Simulation summary

Crystal, Space group, System, Functional, Remark, Result, measured
Sn2Zn2As3N, "C2, No. 5", "arsenic monovacancy (V_As), lattice site 2a (0 0.73 0), host decomposition products as atomic reservoirs", r2SCAN with HSE06 band edges, further charges may be stable, defect formation enthalpy with the Fermi energy at midgap 0.70 eV, -
K3Hg2IrO6 (potassium mercury iridium oxide), "C2/m, No. 12", -, r²SCAN, -, nearest-neighbour Ir–O distance 1.96 Å; nearest-neighbour Hg–O distance 2.37 Å; nearest-neighbour K–O distance 2.62 Å, -
C20H15BrO3S, "P2_1, No. 4", -, r2SCAN+rVV10, -, energy above the ground-state hull 237 meV/atom; cohesive energy of the solid 5.15 eV per atom; density 1.67 g/cc, -
KYS2, R-3m, P on S's site, "r2SCAN+rVV10, against HSE06's band edges", -, "donor ionisation energy (E_C − E_D) 2.50 eV; dopant acceptor level above the VBM 1.34 eV; ionization energy of the deepest defect level, measured from the nearer band edge 1.34 eV", -
Co5Ni, Cm, -, r²SCAN, -, plasma frequency 6.66 eV; Fermi velocity v_F (rms) 4.79 ×10⁵ m/s; resistivity–mean free path product (ρλ) 7.38 ×10⁻¹⁶ Ω m²; lowest free-carrier plasma energy 6.31 eV; max. plasma freq. 7.10 eV; ρλ product along the best axis 6.88 ×10⁻¹⁶ Ω m², -
intermetallic Y2Pd4AlGa3, "Amm2, No. 38", -, r²SCAN, -, density 7.623 g/cc; mean nearest-neighbor separation 2.609 Å; cell length a 5.972 Å; length of lattice vector b 5.937 Å; unit-cell parameter c 10.32 Å; Pd-site bond length averaged over the 4 nearest neighbours 2.488 Å, -
cesium tetrafluoroantimonate(III) (CsSbF4), "Pbam, No. 55", -, r²SCAN, -, energy above the ground-state hull 0.0 meV/atom; cohesive energy of the solid 3.87 eV per atom; density 4.59 g/cc; formation energy with SOC -2.739 eV per atom, -
Be2SeS, P-4m2, -, HSE, -, calculated minimum direct band gap 3.63 eV, -
Ba6SbP3, "P2_1/m, No. 11", -, r2SCAN+rVV10, -, vibrational Helmholtz energy A_vib at 50 K 19 meV/atom; vibrational Helmholtz energy A_vib at 100 K 11 meV/atom; vibrational Helmholtz energy A_vib at 200 K -19 meV/atom; vibrational Helmholtz energy A_vib at 298 K -60 meV/atom; vibrational Helmholtz energy A_vib at 600 K -231 meV/atom; vibrational Helmholtz energy A_vib at 1000 K -518 meV/atom, -
Fe2ScSnO6, P1, -, r2SCAN+U, -, average Fe Bader charge 1.68 e; average Sc Bader charge 2.13 e; average Sn Bader charge 2.55 e; average O Bader charge -1.34 e, -
BaRuO4 (barium ruthenium oxide), "P2_1/c, No. 14", "substitutional sulfur on the oxygen site (S_O) (site 4 of 4), 1 of 16 replaced", HSE, -, calculated widest band gap in the vicinity of the Fermi level 1.668 eV; calculated E_gap (HOMO-LUMO) 1.668 eV; total magnetization of the cell 8 Bohr magnetons; maximum local spin moment 0.953 Bohr magnetons, -
amorphous Ge28Se72, -, -, r2SCAN+rVV10, a learned potential made the glass; this method failed its lab check; its conductivities tend to be low, 600 K thermal conductivity by the Allen-Feldman (AF) method 0.149 W/(m·K), -
NpNi2, R-3m, -, GGA-PBEsol, -, volume per atom 13.8 Å³/atom, NpNi2 (Fd-3m): volume 14.90 Å³/atom (diffraction)
CaRh3Ga2, P6/mmm, -, PBEsol+DMFT, -, maximum dynamically screened moment of a d shell in the paramagnetic state 0.066 Bohr magnetons; largest instantaneous d-electron local moment 1.140 Bohr magnetons; mass enhancement m*/m 1.122, -
YMoC2 (yttrium molybdenum carbide), "Pnma, No. 62", "Mo and Y on each other's sites, charge: 0", r²SCAN, -, swap energy ΔE_swap for two nearby atoms 3.45 eV, -
FeGe2O4, "Imma, No. 74", -, r2SCAN+U, -, average spin moment m_s per Fe site including the moments it induces 4 Bohr magnetons, -